{"formula": "Fe3GaO6", "sg": "Pna21, #33", "xc": "r2SCAN meta-GGA", "calculated band gap [eV]": 1.29}
{"formula": "Ni4PdCu", "sg": "C2/m, #12", "xc": "r2SCAN meta-GGA", "calculated band gap [eV]": 0.00}
{"formula": "Zr2Ti4GeAs2", "sg": "Amm2, #38", "case": "+3% biaxial strain in the (001) plane, other dimensions held", "xc": "HLE17", "calculated band gap [eV]": 0.00}
{"formula": "K3Sr(CO3)(PO4)", "sg": "P21/m, #11", "xc": "r2SCAN meta-GGA", "calculated band gap [eV]": 4.77}
{"formula": "Sn2HfGeO6", "sg": "R3, #146", "xc": "r²SCAN+rVV10", "calculated band gap [eV]": 2.28}
{"formula": "Ac4N2O2BrCl", "sg": "Cm, #8", "xc": "HSE12", "calculated band gap [eV]": 2.98}
{"formula": "ZnAlBO4", "sg": "I-4, #82", "case": "-1.6% biaxial strain in the (001) plane", "xc": "HSE06 hybrid DFT", "calculated band gap [eV]": 6.14}
{"formula": "Sr2YAlS5", "sg": "Cmc21, #36", "xc": "HSE06 hybrid DFT", "calculated band gap [eV]": 3.12}
{"formula": "Pt2Cu5Ni", "sg": "I4/mmm", "case": "+2% biaxial strain in the (100) plane, other dimensions held", "xc": "HSEsol", "calculated band gap [eV]": 0.00}
{"formula": "LiCr(CO3)(SO4)", "sg": "P21, #4", "xc": "HSE06 hybrid DFT", "calculated band gap [eV]": 4.83}
{"formula": "Sr2AuN", "sg": "Cmcm", "xc": "r2SCAN meta-GGA", "calculated band gap [eV]": 0.00}
{"formula": "Al0.75Ga1.25O3", "sg": "R-3c, #167", "case": "substitutionally disordered alloy", "xc": "HSE06 hybrid DFT", "calculated band gap [eV]": 5.58}
{"formula": "Cs2PbSn2S4", "sg": "C2/m, #12", "xc": "HSE06 hybrid DFT", "calculated band gap [eV]": 1.29}
{"formula": "Li2CdI4", "sg": "I-42m", "xc": "DFT (PBEsol)", "calculated band gap [eV]": 2.86}
{"formula": "FeAuBrCl3", "sg": "P1", "xc": "HSE06 hybrid DFT", "calculated band gap [eV]": 2.48}
{"formula": "K2ZrAs2", "sg": "Ibam, #72", "xc": "r²SCAN+rVV10", "calculated band gap [eV]": 0.94}
{"formula": "Sr2InSbS5", "sg": "Cmc21", "xc": "HSE06 hybrid DFT", "calculated band gap [eV]": 1.91}
{"formula": "D022 VNi3", "case": "+1.6% uniaxial strain along [001], other dimensions held", "xc": "LAK", "calculated band gap [eV]": 0.00}
{"formula": "4H-zinc monosulfide", "case": "+0.8% uniaxial strain along [0001]", "xc": "GLLB-SC", "calculated band gap [eV]": 3.63, "measured": "unstrained ZnS (4H, P63mc): band gap = 3.85 eV"}
{"formula": "Cs6Au3I2Br", "sg": "C2/m, #12", "xc": "r²SCAN+rVV10", "calculated band gap [eV]": 3.26}
{"formula": "Y3Se4", "sg": "I4/mmm, #139", "xc": "r2SCAN meta-GGA", "calculated band gap [eV]": 0.00}
{"formula": "orthorhombic palladium disulfide", "xc": "vdW-DF3-opt2", "calculated band gap [eV]": 0.00, "measured": "band gap = 0.7 eV"}
{"formula": "lithium chromite", "sg": "P2/c, #13", "xc": "PBEsol+DMFT", "calculated band gap [eV]": 1.83}
{"formula": "Sr6Bi3IBr2", "sg": "C2/m", "case": "+1.5% biaxial strain in the (001) plane", "xc": "HLE17", "calculated band gap [eV]": 1.62}
{"formula": "Ca2Sn2AsP3", "sg": "C2", "xc": "HSE06 hybrid DFT", "calculated band gap [eV]": 1.83}
{"formula": "Y2Ni3", "sg": "Cmce, #64", "xc": "MS0", "calculated band gap [eV]": 0.00}
{"formula": "TlBaIO6", "sg": "P-31c, #163", "xc": "HSE06 hybrid DFT", "calculated band gap [eV]": 3.27}
{"formula": "CaGd2Te4", "sg": "P2/m, #10", "xc": "HSE06 hybrid DFT", "calculated band gap [eV]": 1.22}
{"formula": "HfI2Cl2", "sg": "P2/c", "xc": "HSE06 hybrid DFT", "calculated band gap [eV]": 3.35}
{"formula": "BaPd(IO3)4", "sg": "P1, #1", "xc": "LAK", "calculated band gap [eV]": 2.35, "measured": "band gap = 1.97 eV (UV-vis diffuse reflectance)"}
{"formula": "ZnAl4As4S", "sg": "R3m", "xc": "TASK", "calculated band gap [eV]": 2.45}
{"formula": "zinc-blende beryllium monoxide", "xc": "DD-r²SCANH", "calculated band gap [eV]": 10.82, "measured": "BeO (P63mc): band gap = 10.6 eV"}